melilite-type Be2Ho2SiO7 by DFT-r2SCAN => V/N 10.3 Å3/atom; vs measured: volume = 10.52 Å³/atom (diffraction)
Ni9MnLa2 [Cmmm, no. 65] by r2SCAN + SOC => MAE density 0.20 MJ/m³, magnetocrystalline anisotropy (MCA) 0.070 meV per magnetic atom, anisotropy field 1.1 T, κ (magnetic hardness) 1.12, theoretical limit of the magnetic energy product (BH)_max 39 kJ/m³, spin-only magnetisation 0.44 T
Au2Ca6N [P21/c, no. 14] by DFT-r2SCAN => unscreened plasma frequency 2.48 eV, rms Fermi velocity ⟨v_F²⟩^(1/2) 3.88 ×10⁵ m/s, interconnect figure of merit ρλ 33.4 ×10⁻¹⁶ Ω m², lowest Drude plasma frequency 2.28 eV, maximum plasma energy ħω_p 2.58 eV, product of resistivity and electron mean free path along the most favourable axis 31.1 ×10⁻¹⁶ Ω m²
CaSc3Pd4 [P4/mmm] by DFT-r2SCAN => unscreened free-electron (Drude) plasma energy 5.35 eV, minimum principal-axis bare plasma energy ħω_p,min 4.51 eV, lowest plasmon energy ħω_pl 10.50 eV, LSPR quality factor −ε′/ε″ (λ = 633 nm) 0.93, αs (opaque sample) 36 %, daylight transmittance of a 10 nm film 53 %
Pt3Nb2S6Se4 [P3m1, no. 156], point defect Al_{Nb} (next to 6 S), substitution level 1/6 by rVV10 => density of states within about 0.4 eV of the Fermi energy 0.337 states/eV per atom
La3SbO7 [Cmcm], (001) surface, ending in 2 O over LaSb, from the bulk band edges by DFT-r2SCAN => E_vac − E_VBM 6.06 eV
Ga2CrTi8 [Immm, no. 71] by DFT-r2SCAN => elastic tensor component C11 228 GPa, elastic tensor component C12 69.5 GPa, elastic tensor component C13 63.8 GPa, elastic tensor component C22 146 GPa, elastic tensor component C23 67.6 GPa, elastic tensor component C33 180 GPa
Nb2Li8O9 [P-1, no. 2], point defect V_{Li}, Wyckoff position 2i (0.45, 0.12, 0.26), at the chemical potential limit that most favours the defect by r2SCAN with HSE06 band edges => E_form (EF at midgap) 0.86 eV